Calculated properties

According to PET-OMat-S (machine-learned potential), Ag₂SbAlTe₄ in C2, no. 5 has an incompressibility of 37 GPa.
At the DFT-HSE06 level, AgZn₂InSe₃S in P1, no. 1 shows a calculated band gap of 1.57 eV.
According to r2SCAN+D3(BJ), MgO in P42/mnm has a formation energy per atom of -2.87 eV atom⁻¹. In experiments on MgO (Fm-3m), the formation enthalpy is -601 kJ/mol (298 K).
At the DFT-r2SCAN level, Na4SnGe2S6 in C2 shows an energy above the convex hull of 8 meV/atom, a cohesive energy of the solid of 3.49 eV atom⁻¹, a D_calc of 3.01 g cm⁻³ and an E_form (SOC) of -0.947 eV atom⁻¹. Experiment gives Na4SnGe2S6 (monoclinic) a density of 3.054 g/cm³ (calculated from X-ray cell).
At the r2SCAN+rVV10 level, K5AuPoO2 in P4/mmm shows an energy above the convex hull of 0.0 meV/atom, a cohesive energy of the solid of 3.01 eV atom⁻¹, a D_calc of 3.94 g cm⁻³ and an E_form (SOC) of -1.141 eV atom⁻¹.
At the DFT-r2SCAN level, La2CoPtGe4 in Amm2 shows a shortest Co–Ge bond length of 2.34 Å, a shortest Pt–Ge bond length of 2.46 Å and a shortest La–Ge bond length of 3.18 Å.
According to HSE06+SOC, holes in MgZnO2 in R-3m has a peak thermoelectric power factor per relaxation time at room temperature of 38 ×10¹⁰ W/(m K² s), a peak thermoelectric power factor per relaxation time at 600 K of 110 ×10¹⁰ W/(m K² s) and a peak thermoelectric power factor per relaxation time at 900 K of 150 ×10¹⁰ W/(m K² s).
According to r2SCAN+rVV10, RbSrBeBr₅ in C2/c, no. 15 has an energy offset between the first and second valence bands of 0.00 eV.
According to DFT-r2SCAN, Ir₂GeSb in Pmc2₁, no. 26 has an absorptive part of the interband relative permittivity at 3 eV of 14 and an absorptive part of the interband relative permittivity at 5 eV of 13.
At the HSE06+SOC level, p-type conduction in CuP₁₀ in P-1, no. 2 shows a peak thermoelectric power factor per relaxation time at room temperature of 12 ×10¹⁰ W/(m K² s), a peak thermoelectric power factor per relaxation time at 600 K of 15 ×10¹⁰ W/(m K² s) and a peak thermoelectric power factor per relaxation time at 900 K of 17 ×10¹⁰ W/(m K² s).
At the DFT-HSE06 level, SnSi₁₀N₁₄ in P2₁/m, no. 11 shows a calculated minimum direct band gap of 2.15 eV.
At the mBJ level, ordered Ba₀.₅Ca₀.₅TiO₃ in Amm2, no. 38 shows a hole effective mass (harmonic mean over directions) of 1.528 m₀.
At the r2SCAN+rVV10 level, orthorhombic Cu₂MgSiSe₄(110) covered by tetragonal TiAl(001) shows a closest atomic contact across the interface of 2.53 Å and an interface dipole of -0.06 eV.
According to DFT-r2SCAN, Ni2ZnGa4 in R-3m has a shortest Ni–Ga bond length of 2.39 Å and a shortest Ni–Zn bond length of 2.40 Å.
At the r2SCAN+rVV10 level, ordered CdSe₀.₈S₀.₂ in P3m1, no. 156 shows a formation energy per atom of -0.73 eV atom⁻¹.
At the DFT-HSE06 level, InAl₇N₅AsP₂ in Pm, no. 6 (uniaxially strained by +1% along [010]) shows a calculated minimum vertical band gap of 0.501 eV.
According to r2SCAN+rVV10, hexagonal WSe₂(0001) covered by trigonal SnS₂(0001) has a work of separation (WoS) of 0.263 J m-2, a closest atomic contact across the interface of 3.56 Å and an interface dipole of 0.415 eV.
At the DFT-r2SCAN level, a Ga-on-Mn substitution in a sheet of VMn₃Te₈ (on 1 of 9 sublattice sites) shows a workfunction of 5.08 eV.
At the PET-OMat-S (machine-learned potential) level, K₃NiO₂ in P4₂/mnm, no. 136 (ε_biax = -1% in the (110) plane) shows an atomic volume of 21.6 A^3/atom. Measurements on unstrained K3NiO2 (P41212) find a volume of 21.34 Å³/atom (diffraction).
At the DFT-r2SCAN level, NaBa₂TcN₄ in Pmmn, no. 59 shows a mean Na Bader volume of 9.8 Å³, a mean Ba Bader volume of 26.5 Å³, a mean Tc Bader volume of 12.4 Å³ and a mean N Bader volume of 18.9 Å³.
According to DFT-r2SCAN, MnPt6Zn in P4/mmm has an elastic constant C11 of 314 GPa, an elastic constant C12 of 191 GPa, an elastic constant C13 of 191 GPa, an elastic constant C33 of 309 GPa, an elastic constant C44 of 104 GPa and an elastic constant C66 of 106 GPa.
According to DFT-r2SCAN, MoFe₂Pt in I-4m2, no. 119 has a shortest Fe–Pt bond length of 2.64 Å and a shortest Mo–Fe bond length of 2.64 Å.
According to r2SCAN+rVV10, HfO₂-Al₂O₃ glass (29 mol% Al₂O₃, balance HfO₂) (remark: a learned potential made the glass) has a mean Born charge of Al of 2.99 e, a mean Born charge of Hf of 4.84 e and a mean Born charge of O of -2.25 e.
According to rMS-RPBEl, Mo₁₂Al₃Ir in Fm-3, no. 202 (using the Mo₁₂Co₃Ir cell parameters) has an average DOS within approximately ±0.4 eV of the Fermi level of 0.674 states/eV per atom.
According to r2SCAN with HSE06 band edges, a Rb-on-Li antisite defect in RbLiHfS₃ in Cmcm, no. 63 (remark: further charges may be stable) has a (0/+2) defect level above the top of the valence band of 1.02 eV and a (0/+2) defect level below the bottom of the conduction band of 1.49 eV.
According to r2SCAN+rVV10, Y₂SeS₂ in Immm, no. 71 (evaluated at temperature T = 600 K) has a median mean free path of heat carriers of 12 nm, a median v_g of heat-carrying phonons of 2.5 km s⁻¹ and a median lifetime of heat-carrying phonons of 5.5 ps.
At the r2SCAN+rVV10 level, Sc₂Te₃ (scandium(III) telluride) in C2/m, no. 12 (evaluated at temperature T = 600 K) shows a lattice thermal conductivity κ_L in the a direction of 2.1 W/(m K), a b-axis lattice thermal conductivity of 1.9 W/(m K) and a lattice thermal conductivity κ_l in the c direction of 1.7 W/(m K).
At the DFT-r2SCAN level, YAgSi in P-62m shows a rigidity modulus of 59.7 GPa, a Young's modulus E of 148 GPa, a ν of 0.24, a D_calc of 6.23 g cm⁻³, an inverse volume compressibility of 94.2 GPa and a universal anisotropy index A^U of 0.12.
At the DFT-r2SCAN level, Co5RhPt2 in I4mm shows an EFG V_zz (Rh) of 3.54 ×10²¹ V/m² and a Rh quadrupolar asymmetry parameter η_Q of 0.00.
According to DFT-r2SCAN, Ir₄Si₅ in P2₁/m, no. 11 has a spectral width of the hyperbolic region of 0.21 eV, a chroma C* of 2, a L* colour parameter of 70, a CIELAB a* of -2, a CIE 1976 colour parameter b* of -1 and a minimum ħω_p over polarizations of 2.14 eV.
According to DFT-r2SCAN, Nb₂FeAl₃ in P6₃/mmc, no. 194 has a mean Nb Bader volume of 17.1 Å³, a mean Fe Bader volume of 21.3 Å³ and a mean Al Bader volume of 11.7 Å³.
According to r2SCAN+rVV10 shifted to the HSE06 gap, Rb₄Ge(P₂S₆)₂ in C2/c, no. 15 has a direct optical absorption onset E_onset at 1 μm⁻¹ of 3.32 eV, a calculated offset of the absorption onset above the band gap of 0.15 eV, a direct optical absorption onset E_onset at 10 μm⁻¹ of 3.99 eV, a direct absorption coefficient at 589 nm of 0.00 per μm and a theoretical maximum power conversion efficiency of a 0.5 μm thick solar cell from direct absorption of 2.1 %.